First-principles data

compound & symmetry & case & expt. & method & result \\
\hline
orthorhombic Cs2ScTe3 & Cmcm, #63 & - & - & r2SCAN+rVV10 & reflectance (λ = 450 nm) 21 %; reflectance (λ = 550 nm) 17 %; reflectance (λ = 633 nm) 22 %; reflectance (λ = 650 nm) 24 % \\
trigonal Ba3ZnSb2O9 & P-3m1, #164 & for T = 300 K & - & r²SCAN & median mean free path of heat carriers 25 nm; median group velocity v_g of the heat carriers 3.0 km s⁻¹; median relaxation time of heat-carrying phonons 7.6 ps \\
type-V clathrate Si & - & - & Si (Fd-3m): bulk modulus = 98 GPa (isothermal) & r²SCAN & bulk modulus K 82 GPa \\
rhombohedral Ge2S3F2 & R3c, #161 & - & - & r2SCAN+rVV10 & mean atomic volume 23.0 Å³ per atom \\
monoclinic LiH3O2 & C2/m, #12 & +1.5% biaxial strain in (001), no Poisson relaxation & unstrained LiH3O2 (monoclinic, C2/m): refractive index = 1.46 (at 589 nm, least principal value, 298 K) & HSE06+BSE & binding energy E_bind of the lowest momentum-direct exciton 1.321 eV; lowest bright exciton energy 5.613 eV; refractive index at 589 nm including excitonic effects 1.572 \\
C4H12BKO12Sr & P1 & - & - & r2SCAN+rVV10 and r2SCAN & Froehlich coupling parameter of the electron polaron 9.20; dimensionless Fröhlich hole–phonon coupling constant 12.7; average ħω_LO 47 meV \\
BiInSeS2 & P21/m & - & - & r2SCAN+rVV10 & elastic stiffness constant C44 28.2 GPa; elastic stiffness constant C55 10.7 GPa; elastic stiffness constant C66 21.5 GPa; elastic stiffness constant C15 -7.6 GPa; elastic stiffness constant C25 -0.1 GPa; elastic stiffness constant C35 -6.6 GPa \\
hexagonal Zr5Sn3C & P6_3/mcm, #193 & - & - & r²SCAN & density of states at the Fermi level with spin-orbit coupling 0.64 per eV per atom \\
tetragonal BaMgO2 & P4/nmm, #129 & under 8 GPa & - & r²SCAN & mean atomic volume 14.1 Å³ per atom \\
orthorhombic Ta2O5 & Cmmm, #65 & under 3 GPa & Ta2O5 (Amm2) at ambient pressure: band gap = 4.0 eV (powder, diffuse reflectance) & PBEsol & computed minimum direct band gap 2.737 eV \\
orthorhombic BaCd2O3 & Imm2, #44 & - & - & ensemble Monte Carlo (on r2SCAN's valleys corrected by HSE06) & electron peak velocity v_peak 1.94 10⁷ cm/s; field E at which electron v_d reaches 90% of v_max 220 kV/cm; Monte Carlo electron mobility along the field 140 cm²/Vs; average electron energy at 300 kV/cm 0.591 eV; average electron transit velocity for the first 50 nm traveled in a 300 kV/cm field 2.07 10⁷ cm/s; electron drift velocity v_d at E = 300 kV/cm 1.94 10⁷ cm/s \\
monoclinic NiRh6Pd & C2/m, #12 & - & - & r²SCAN & N(E_F) 1.19 per eV per atom \\
cubic TaC(100) grown on cubic ZrRu(100), lattice match 2 & - & - & - & r2SCAN+rVV10 & work per unit area to separate the interface into two free surfaces 5.09 J m-2; minimum atom–atom distance between film and substrate 2.00 angstrom; work function of the film minus that of the substrate -0.394 eV \\
tetragonal ReGaGe & I4mm, #107 & - & - & r²SCAN & magnitude of C_Q(Ga) 18.6 MHz; highest Ga NQR frequency 9.31 MHz; V_zz(Ge) -0.94 ×10²¹ V/m²; η_Q(Ge) 0.00; magnitude of C_Q(Ge) 4.47 MHz; highest Ge NQR frequency 0.745 MHz \\
rhombohedral Rb3(B12H12)Br & R-3m, #166 & electrons as charge carriers & - & r2SCAN with spin–orbit coupling & S (300 K, doping 1e+18 cm⁻³) -385 μV K⁻¹; S (300 K, doping 1e+19 cm⁻³) -196 μV K⁻¹; S (300 K, doping 1e+20 cm⁻³) -60 μV K⁻¹ \\
monoclinic Rh6Pt & C2/m, #12 & - & - & r²SCAN & L* (CIELAB colour) 92; a* value 0.00; b* 3; C* value in CIELAB color space 3 \\